Calculated properties

[r2SCAN] TiZn7 (space group R-3m, no. 166): Vzz at the Ti nucleus = -1.85 ×10²¹ V/m², Ti-site field-gradient asymmetry parameter = 0.00, magnitude of the Ti quadrupole coupling constant = 11.0 MHz, highest nuclear quadrupole resonance frequency of titanium = 2.37 MHz
[HSE06] Ga2AlAs3 (space group Cmc2_1, no. 36), ε = -1.5% along [100], all other strain components zero: calculated smallest direct gap = 1.836 eV, strain energy per atom = 2.470 meV per atom, uniaxial stress (+ tensile, − compressive) = -2.226 GPa
[r2SCAN] HfPd2Zn (space group P4/mmm, no. 123): optical reflectivity R at 450 nm = 38 %, optical reflectivity R at 550 nm = 44 %, optical reflectivity R at 633 nm = 47 %, optical reflectivity R at 650 nm = 47 %
[r2SCAN+rVV10] InSnSbSe (space group R3m, no. 160): plasma frequency ωp = 0.93 eV, √⟨v_F²⟩ = 3.91 ×10⁵ m/s, ρ0 × λ = 287 ×10⁻¹⁶ Ω m², lowest plasma frequency ωp = 0.44 eV, plasma frequency along the direction where it is highest = 1.09 eV, figure of merit ρλ along the optimal transport axis = 206 ×10⁻¹⁶ Ω m²
[r2SCAN+rVV10] Rb2AuHCl6 (space group I4/mmm, no. 139): valence-band hole effective mass within the ab plane = 11 m_0, m*h,∥c = 0.37 m_0
[r2SCAN] Sc3InB4 (space group Pmmm, no. 47): second-order elastic constant C44 = 142 GPa, second-order elastic constant C55 = 148 GPa, second-order elastic constant C66 = 143 GPa
[r2SCAN] Ca2MgNi4Sb3 (space group P-4m2, no. 115): average Bader charge of Ca = 1.40 e, average Bader charge of Mg = 1.49 e, average Bader charge of Ni = -0.64 e, average Bader charge of Sb = -0.58 e
[HSE06 + spin-orbit coupling] Cu2SiS3 (space group Cmc2_1, no. 36), free holes: S (900 K, doping 1e+18 cm⁻³) = 704 μV K⁻¹, S (900 K, doping 1e+19 cm⁻³) = 506 μV K⁻¹, S (900 K, doping 1e+20 cm⁻³) = 313 μV K⁻¹, S (900 K, doping 1e+21 cm⁻³) = 154 μV K⁻¹
[r2SCAN] InAlP2 (space group I-42d), (101) surface, ending in half a plane of P over In, from the bulk band edges: E_vac − E_VBM = 5.36 eV
[r2SCAN] Y5CuAl4 (space group P4/mmm, no. 123): plasma frequency ωp = 2.95 eV, √⟨v_F²⟩ = 3.33 ×10⁵ m/s, ρ0 × λ = 23.7 ×10⁻¹⁶ Ω m², lowest plasma frequency ωp = 2.23 eV, plasma frequency along the direction where it is highest = 3.25 eV, figure of merit ρλ along the optimal transport axis = 19.3 ×10⁻¹⁶ Ω m²
[PBEsol] wurtzite cadmium selenide, [1-100] axis strained uniaxially by +1%: atomic volume = 28.2 Å3/atom; vs lab value: unstrained CdSe (P63mc): volume 28.05 Å³/atom (diffraction)
[r2SCAN+rVV10] orthorhombic ZrTe5(021)/cubic InSb(110) interface: shortest distance across the interface = 2.74 Å, dipole-induced potential shift at the interface = 0.596 eV
[r2SCAN+rVV10] Sc3Pt2 (space group P-3m1, no. 164): calculated VBM–CBM gap = 0.00 eV
[r2SCAN] KNaScF5 (space group C2/c, no. 15): ΔHf = -3.64 eV/atom
[HSE06] Te8O17F15 (space group P1, no. 1): ΔHf = -1.33 eV/atom
[r2SCAN] cuprite (cuprous oxide), (H_i + H_i) complex (remark: the host may rearrange around H_i–H_i(-2); the host may rearrange around H_i(-1)): binding energy (isolated defects minus complex) for (H_i-H_i)²⁻ formed from H_i⁻ + H_i⁻ = 0.59 eV
[r2SCAN] Ca5Y3Se8 (space group R-3m): modulus of rigidity = 41 GPa, modulus of elasticity = 101 GPa
[r2SCAN+rVV10] amorphous germanium-tellurium-selenium (5 at.% Ge, 32 at.% Te and 63 at.% Se) (remark: a learned potential made the glass): average Born effective charge of Ge = 2.63 e, average Born effective charge of Se = -0.74 e, average Born effective charge of Te = 1.09 e
[HSE06] Li2ScSbSe4 (space group P2/m): calculated direct band gap = 2.00 eV, calculated Eg^SOC = 1.64 eV, calculated min. direct gap (incl. SOC) = 1.91 eV
[r2SCAN+U] Ba2SrFeO6 (space group Fm-3m, no. 225): spontaneous magnetization = 0.31 T, Fermi-level spin polarization = -100 %
[HSE06] Na2VCl6 (space group P2_1/c, no. 14): calculated direct band gap = 2.53 eV
[r2SCAN] ScHfZrIn (space group P4/nmm): Vzz at the Sc nucleus = -1.52 ×10²¹ V/m², Sc-site field-gradient asymmetry parameter = 0.01, magnitude of the Sc quadrupole coupling constant = 8.09 MHz, highest nuclear quadrupole resonance frequency of scandium = 1.73 MHz, Vzz at the Hf nucleus = 1.73 ×10²¹ V/m², Hf-site field-gradient asymmetry parameter = 0.43
[r2SCAN] Ti4Co5In (space group P4/mmm, no. 123): mean Ti Bader volume = 9.8 Å^3, mean Co Bader volume = 16.1 Å^3, mean In Bader volume = 17.2 Å^3
[r2SCAN+U] NiMn2Ti3(PO4)6 (space group R3, no. 146): average Bader charge of Ni = 1.47 e, average Bader charge of Mn = 1.64 e, average Bader charge of Ti = 2.49 e, average Bader charge of P = 3.90 e, average Bader charge of O = -1.48 e
[r2SCAN+rVV10] (110) Na2HgSiTe4 surface (space group C2, no. 5): surface energy σ = 0.23 J m-2
[r2SCAN+rVV10] Rb2Hg2PuTe4 (space group C2/m, no. 12): ΔHf = -0.89 eV/atom
[HSE06] C8H24Cl2CuN4O8 (space group P-1, no. 2): calculated VBM–CBM gap = 3.64 eV
[rVV10] beryllium sulfide (BeS) (space group P-3m1, no. 164), (0001) biaxial strain, ε = -2%: lowest q = 0 optical phonon frequency ν_opt (minus sign if imaginary) = 161.7 cm^-1
[r2SCAN] Ca2MgPoO6 (space group P2_1/c, no. 14): magnitude of the Mg quadrupole coupling constant = 1.21 MHz, highest nuclear quadrupole resonance frequency of magnesium = 0.355 MHz, Vzz at the Po nucleus = -3.69 ×10²¹ V/m², Po-site field-gradient asymmetry parameter = 0.74
[r2SCAN+rVV10 with HSE06 band edges] Sr4SeS3 (space group C2/m, no. 12), S_i defect: 0–0 transition energy for hole capture starting from charge state -2 = 2.70 eV, dFC (hole capture, initial charge state -2) = 1.05 eV, mean energy of the phonons coupled to hole capture by a centre of charge -2 = 17 meV, HR factor S, lower limit (h⁺ capture, charge state -2) = 61.1, classical activation energy for non-radiative capture of a hole by the defect with charge -2 = 0.64 eV, PL band maximum ħω_max for radiative capture of a VBM hole in charge state -2 = 1.65 eV
[r2SCAN+rVV10] RbVTe2 (space group C2/c, no. 15): calculated VBM–CBM gap = 0.00 eV
[r2SCAN+rVV10] cubic CoSi(110)/hexagonal NiSb(10-10) interface: W_sep = 1.61 J m-2, shortest distance across the interface = 2.25 Å, Φ(film) − Φ(substrate) = 0.35 eV